First-principles data

Experiment gives unstrained InP (F-43m) a longitudinal speed of sound of 5.13 km/s and a transverse speed of sound of 3.1 km/s. Experiment gives unstrained InP (sphalerite, F-43m) a Debye temperature of 412 K (140 K, calorimetric, from heat capacity at the stated temperature). At the GGA-PBEsol level, zinc-blende InP (-1% biaxial strain in the (001) plane) shows a polycrystalline longitudinal sound velocity of 4.828 km s⁻¹, a polycrystalline shear wave velocity of 2.580 km s⁻¹ and an elastic-constant Debye temperature TD of 292.6 K.
At the r2SCAN+rVV10 level, AuKPo (Pmma) shows a formation energy per atom of -0.6 eV per atom.
According to GGA-PBEsol, KS2Y (R-3m) (+1.5% biaxial strain in the (0001) plane, other dimensions held) has an avg. NN distance rNN of 2.863 angstrom, a min. S–1NN distance of 2.755 angstrom and a maximum first-shell S–neighbour separation r_max of 2.755 angstrom.
According to r2SCAN+U, Cs2O13Ti2U3 (R-3m) has a crystal density of 5.69 g/cm³ and a formation energy ΔEcp relative to the most competing phases of 53 meV per atom.
At the r2SCAN+U level, FeInO5Sr2 (Pnma) shows a max. atomic moment of 3.69 μ_B, a magnetic polarization J of 0.00 T and an energy of the lowest non-ferromagnetic order relative to the ferromagnetic state of -121 meV per magnetic atom.
In the lab, Ag (Fm-3m) shows a plasma energy of 9.01 eV (Drude fit by eye to infrared optical constants). According to PBE+D3(BJ), Ag (Fm-3m) has a N(E) within ~0.2 eV of EF of 0.264 states/eV per atom, a ⟨vF⟩ of 14.19 10⁵ m/s, an isotropically averaged Drude plasma energy of 9.191 eV and a bulk resistivity × MFP, directional mean of 8.415 10⁻¹⁶ Ω m².
According to GGA-PBE, an Ag2Au(10-11) slab (P-3m1) (4.8 Å film) has a theoretical bandgap of 0.0 eV.
At the r2SCAN meta-GGA level, CoH3Yb (Pm-3m) shows a max. atomic moment of 1.37 μ_B, a magnetic polarization J of 0.00 T and an energy of the lowest non-ferromagnetic order relative to the ferromagnetic state of -321 meV per magnetic atom.
According to r2SCAN meta-GGA, LaO4Ta (C2/c) (remark: with a line 86% as strong at 311 cm⁻¹) has a frequency of the most intense Raman mode in the 120–400 cm⁻¹ range of 335 cm⁻¹.
In the lab, NiTe2 (P-3m1) shows a density of 7.65 g/cm³ (CdI2 type, powder, pycnometric density, pycnometry). At the GGA-PBE level, CdI2-type NiTe2 shows a crystal density of 7.45 g/cm³, a crystal binding energy relative to isolated atoms of 3.41 eV per atom and a DOS at the Fermi level of 0.56 per eV per atom.
According to GGA-PBEsol, Ba2Sr (Cmcm) has a logarithmically averaged phonon energy ħω_log of 5.0 meV and a product λ⟨ω²⟩ of EPC constant and mean square phonon frequency of 8 meV².
According to r2SCAN meta-GGA, Na7Bi3O10 (C2) has a theoretical bandgap of 1.3 eV.